Formula  Symmetry  Case  Method  Remark  Result  experimental value
CdI2-type SiS2  P-3m1  at 3 GPa  rev-vdW-DF2  without LO-TO splitting  highest zone-center phonon frequency 566 cm⁻¹  SiS2 (bulk chain structure of edge-sharing tetrahedra, Ibam) at ambient pressure: highest zone-centre phonon = 630 cm⁻¹ (Raman)
Ti8FeCu3  P4/mmm, tetragonal  -  r²SCAN  -  plasma frequency 3.31 eV; rms Fermi velocity 3.32 ×10⁵ m/s; resistivity times mean free path 16.0 ×10⁻¹⁶ Ω m²; lowest plasma frequency 2.30 eV; highest plasma frequency 3.71 eV; resistivity times mean free path along best axis 12.3 ×10⁻¹⁶ Ω m²  -
Ni7Pt2Cu  P-1, triclinic  -  r²SCAN  -  states at the Fermi level 0.83 per eV per atom  -
Sc6Ni2In  Immm  -  r²SCAN  metallic, and in good metals electrons carry most of the heat  bulk over shear modulus 2.38; longitudinal sound speed 5.15 km/s; transverse sound speed 2.67 km/s; mean sound speed 2.99 km/s; Debye temperature 325 K; minimum lattice thermal conductivity 0.78 W/(m K)  -
Ti2AlC on diamond(111)  -  -  r2SCAN with HSE06 band edges  this method failed its lab check  electron barrier 4.32 eV; hole barrier 0.98 eV  -
titanium dioxide(B)  -  (001)-oriented surface, terminated by O over O and Ti2O, from the bulk band edges  HSE06  -  surface electron affinity 3.82 eV  TiO2 (phase not stated): surface electron affinity = 3.9 eV
Sr2Ir2O7  Fd-3m, cubic  -  HSE06  -  sizes of the largest moments within atomic spheres (Ir) 0.82 μB; sizes of the largest moments within atomic spheres (O) 0.26 μB  -
Bi3SnS6  P21/m, monoclinic  -  r2SCAN+rVV10  elastically unstable  elastic constant (C46) 4.2 GPa  -
NaCHN4·H2O  Pmma  -  r2SCAN+rVV10  -  exfoliation energy 54.6 meV/Å²; exfoliation energy 99 meV/atom; layer ionisation energy 6.69 eV; layer electron affinity 1.15 eV; layer thickness between outermost nuclei 4.98 Å  -
Li2Mg2Rh2InGa  P-4m2  -  r²SCAN  -  interband ε2 (0.5 eV) 48; interband ε2 (0.75 eV) 25; interband ε2 (1 eV) 21; interband ε2 (1.25 eV) 14; interband ε2 (1.5 eV) 7.8; interband ε2 (2 eV) 9.8  -
CoPd2Sn4  R-3m, rhombohedral  -  r²SCAN  -  field gradient Vzz (Co) -2.88 ×10²¹ V/m²; field gradient's asymmetry (Co) 0.13; quadrupole coupling size (Co) 29.2 MHz; highest NQR line (Co) 6.26 MHz; field gradient Vzz (Pd) -4.80 ×10²¹ V/m²; field gradient's asymmetry (Pd) 0.03  -
LaPdCd  P-62m  (20-21) surface  r²SCAN  -  surface energy 0.98 J/m²  -
iron(II) thiocyanate (Fe(SCN)2)  C2/m, monoclinic  -  r2SCAN+rVV10  -  electrons per atom (filled shells, S 3p) 4.3; band centre from the valence band top (filled shells, S 3p) -4.14 eV  -
tetragonal double perovskite barium yttrium tantalate  -  N atom occupying an O lattice site, crystallographic site 4e, x/a = 0, y/b = 0, z/c = 0.26  r2SCAN with HSE06 band edges  -  zero phonon line (electron capture at charge 0) 3.07 eV; relaxation energy (electron capture at charge 0) 1.31 eV; mean phonon energy (electron capture at charge 0) 47 meV; lower bound on the Huang Rhys factor (electron capture at charge 0) 27.7; emission peak if radiative (electron capture at charge 0) 1.76 eV  -
RbAgCdS2  Cmme, orthorhombic  -  r2SCAN+rVV10  -  energy above hull 9 meV/atom; cohesive energy 3.11 eV/atom; density 4.71 g/cm³  -
MnTaO4  C2/m, monoclinic  at 600 kelvin  r2SCAN+U  -  frequency below which heat is carried (50%) 65 cm-1; frequency below which heat is carried (90%) 257 cm-1  -
ZrCoC  P-62m, hexagonal  -  r²SCAN  -  field gradient Vzz (Zr) -1.38 ×10²¹ V/m²; field gradient's asymmetry (Zr) 0.72; quadrupole coupling size (Zr) 5.89 MHz; highest NQR line (Zr) 1.63 MHz; field gradient Vzz (Co) 0.26 ×10²¹ V/m²; field gradient's asymmetry (Co) 0.98  -
K2Ni(H2P2O7)2·2H2O  P-1  (001) surface, ending in O over H, O and HO  r2SCAN+U  -  computed gap at face 5.10 eV  -
Sc3RuAg2  P4/mmm  neutral Ru vacancy, 24-atom cell, from the pure elements  r2SCAN+rVV10  -  formation energy 2.26 eV  -
Sr2RhTeO6  C2/m  -  r²SCAN  -  energy above hull 87 meV/atom; cohesive energy 4.78 eV/atom; density 6.04 g/cm³; formation energy with spin-orbit coupling -1.938 eV/atom  -
YSc4Zn5  P4/mmm, tetragonal  -  r²SCAN  -  reflectance (450 nm) 46 %; reflectance (550 nm) 48 %; reflectance (633 nm) 49 %; reflectance (650 nm) 50 %  -
MgMn2Sb2  P-3m1, trigonal  -  HSE06  -  computed least direct gap 1.31 eV; computed band gap with spin-orbit coupling 0.98 eV  -
InAs2Se6  C2/c, monoclinic  -  HSE06  -  computed band gap 0.00 eV  -
CdSnSbP  I212121, orthorhombic  -  HSE06 + spin-orbit coupling  -  undoped Seebeck coefficient with scattering by density of states (300 K) -478 μV/K; undoped Seebeck coefficient with scattering by density of states (600 K) -239 μV/K; undoped Seebeck coefficient with scattering by density of states (900 K) -160 μV/K  -
spinel-type potassium tetracyanomercurate  -  -  LAK  -  bulk modulus 22 GPa  -
OsIrAlSi3  Aea2, orthorhombic  -  r²SCAN  -  volume 14.5 Å³ per atom  -
Heusler Ru2MnGe  -  -  r2SCANh  in its own antiferromagnetic order  net magnetic moment 0.00 μB per atom  -
SrMgCo2F8  P2/m, monoclinic  -  r2SCAN+U  -  nearest neighbours (Mg–F) 1.98 Å; nearest neighbours (Co–F) 2.00 Å; nearest neighbours (Sr–F) 2.34 Å  -
Y3Rh2Ga  P4/mmm, tetragonal  -  r²SCAN  -  shear modulus 33.9 GPa; Young's modulus 91.1 GPa; Poisson ratio 0.34; density 7.18 g/cm³; hydrostatic bulk modulus 95.8 GPa; universal anisotropy index 0.24  -
RbCo3O6  C2/m, monoclinic  +1% (010) biaxial strain  SevenNet-l3i5 (machine-learned potential)  -  energy relative to the unstrained cell 0.755 meV/atom; mean in-plane stress, positive in tension 0.864 GPa  -
ScNb4Ru5  P4/mmm  -  r²SCAN  -  mean interband ε2 from 800 to 2500 nm 39  -
Ce2Ni3Si5  Ibam, orthorhombic  -  r²SCAN  -  shear modulus 83.1 GPa; Young's modulus 205 GPa; Poisson ratio 0.23; density 6.34 g/cm³; hydrostatic bulk modulus 127 GPa; universal anisotropy index 0.22  -